Calculated properties

MoPt2-type CrNi2 (Immm) by OFR2 → average volume per atom 10 Å^3/atom
trigonal LuScTe$_{2}$ (P$\bar{3}$m1) by DFT (r2SCAN) → average volume per atom 27 Å^3/atom
Au (Fm-3m), -3% uniaxial strain along [001] by HISS → average volume per atom 17 Å^3/atom; vs measured: unstrained Au (Fm-3m): volume 16.96 Å³/atom (diffraction)
tetragonal CuRh$_{3}$ (I4/mmm) by optPBE-vdW → average volume per atom 14 Å^3/atom
rhombohedral ScGa$_{2}$Al$_{2}$N$_{5}$ (R3m), +1% biaxial strain in the (0001) plane by HSE12 → average volume per atom 12 Å^3/atom
Cd3STe2 (Imm2) by DFT (PBEsol) → average volume per atom 31 Å^3/atom
Ba2PbBr3I3 (P-6) by DFT (PBEsol) → average volume per atom 34 Å^3/atom
tetragonal La$_{5}$PtAg$_{4}$ (P4/mmm) by DFT (r2SCAN) → average volume per atom 27 Å^3/atom
Cs2BaNpF8 (I-4m2) by r2SCAN+U → average volume per atom 20 Å^3/atom
trigonal CaMnTeSO$_{8}$ (P3m1) by DFT (PBEsol) → average volume per atom 14 Å^3/atom
Zn2HgO3 (C2/m) by r2SCAN+D3(BJ)-ATM → average volume per atom 12 Å^3/atom
rhombohedral LuAl$_{26}$B$_{54}$ (R$\bar{3}$m) by DFT (PBEsol) → average volume per atom 9 Å^3/atom
monoclinic Cd$_{2}$ZnO$_{3}$ (Cc), at 10 GPa by DFT (r2SCAN) → average volume per atom 11 Å^3/atom
rhombohedral Pb$_{2}$Hg$_{2}$SSe$_{3}$ (R3m) by DFT (PBEsol) → average volume per atom 32 Å^3/atom
monoclinic BaCaAl$_{4}$O$_{8}$ (Pm) by hybrid DFT (HSE06) → average volume per atom 11 Å^3/atom
triclinic LuCr$_{2}$Mo$_{5}$O$_{12}$ (P1) by r2SCAN+U → average volume per atom 12 Å^3/atom